Computed values

PbZnSe₂ (P4̄m2, no. 115), on the lattice of CdZnSe2 by PET-MAD-S 1.6 (machine-learned potential) (remark: without LO-TO splitting) => top optical phonon 255 cm⁻¹
PbNbSe₂ (P6̄m2, no. 187) by r2SCAN, for the best-conducting or the mean polarisation => energy of the lowest plasmon for the best-conducting or the mean polarisation 7.49 eV
MgIrBi (F4̄3m, no. 216) by r²SCAN => energy of formation -0.19 eV per atom
PbTiO₃ (P4mm, no. 99) by LDA => hole mass (harmonic mean over directions) 0.463 m_e
LaThP₂ (R3̄m, no. 166) by phonons alone in r2SCAN, at 300 K => mean free path of electrons at 300 K in r2SCAN 11.1 nm
KSbS₂ (C2/c, no. 15) by r2SCAN+rVV10 => density 3.26 g/cm³, cohesive energy 3.34 eV/atom [lab value: density 3.26 g/cm³ (monoclinic, X-ray density)]
Cs₂Ni₃S₄ (P6₃/mmc, no. 194) by r2SCAN+rVV10 => energy of formation -0.91 eV per atom
Cu₃O₄ (P2₁/c, no. 14) by r²SCAN => density 5.96 g/cm³, energy above competing phases -4 meV/atom, cohesive energy 3.96 eV/atom, states at Fermi level 0.35 per eV per atom
BaRhO₃ (P6₃/mmc, no. 194) by GGA-PBE => largest atomic moment 0.09 μB, magnetisation 0.00 T, size of the spin polarisation at Fermi level 0.0 %, lead of parallel spins over the best other order -2.9 meV per magnetic atom
Rb₂PdI₆ (I4/mmm, no. 139) by r2SCAN+rVV10 => density 4.96 g/cm³, energy above competing phases 12 meV/atom, cohesive energy 2.49 eV/atom
CaMgIn₂ (Fm3̄m, no. 225), wavelength: 555, thickness: 10 by GGA-PBEsol => least plasma energy over polarisations 5.06 eV, ratio of the second-greatest to the greatest of the three principal plasma energies 1, reflectance at 555 nm 61 %, plasmonic quality −ε1/ε2 at 555 nm 0.80, lightness L* 83, redness a* 17
double perovskite Ba₂LuTaO₆ by PET-OMAD-S+D3(BJ) (machine-learned potential) => volume 14.2 Å³ per atom
3R-CuAlO₂ by Slack's formula on r2SCAN's elastic constants => lattice thermal conductivity at 300 K by Slack's formula 21.2 W/(m K) [lab value: thermal conductivity 3.5 W/(m K) (delafossite, 298 K, bulk material)]
NaLuSi₂O₄(OH)₄ (P2₁, no. 4) by r2SCAN+rVV10 => energy of formation -2.38 eV per atom
CaC₂ (I4/mmm, no. 139), +2.4% biaxial strain in the (100) plane by PET-OMAD-S (machine-learned potential) => lowest optical phonon at the zone centre (negative if imaginary) 216.0 cm⁻¹
Cs2K4WO6 (P-3m1) by r²SCAN => energy of formation -1.77 eV per atom
YCuSe₂ (P3m1, no. 156) by r²SCAN => density 5.59 g/cm³, energy above competing phases 12 meV/atom, cohesive energy 4.70 eV/atom [lab value: YCuSe2 (trigonal, P-3): density 5.57 g/cm³ (X-ray)]
SrPt₃P (P4mm, no. 99) by r²SCAN => density 12.74 g/cm³, cohesive energy 5.37 eV/atom, states at Fermi level 0.63 per eV per atom
AuOCl (P2₁/c, no. 14) by r2SCAN+rVV10 (remark: without LO-TO splitting) => top optical phonon 635 cm⁻¹
wurtzite-stannite Cu₂HgGeS₄ by HSE => calculated band gap 1.19 eV [lab value: band gap 1.6 eV (high-temperature orthorhombic)]
Ta₂WN₃ (P6̄, no. 174) by rVV10 => energy of formation -0.77 eV per atom
VZn₂ (Fd3̄m, no. 227) by GGA-PBE => energy of formation 0.06 eV per atom
InN, at 6 GPa by r²SCAN => calculated band gap 0.20 eV [lab value: InN (P63mc) at ambient pressure: band gap 0.7 eV (photoluminescence)]
InAlPSb (P3m1, no. 156) by GGA-PBEsol => density of states within about 0.2 eV of the Fermi level 0.091 states/eV per atom, shear modulus (Hill average) 25.64 GPa, Young's modulus (Hill average) 66.74 GPa, elastic constant C11 89.01 GPa, elastic constant C12 40.28 GPa, elastic constant C13 32.27 GPa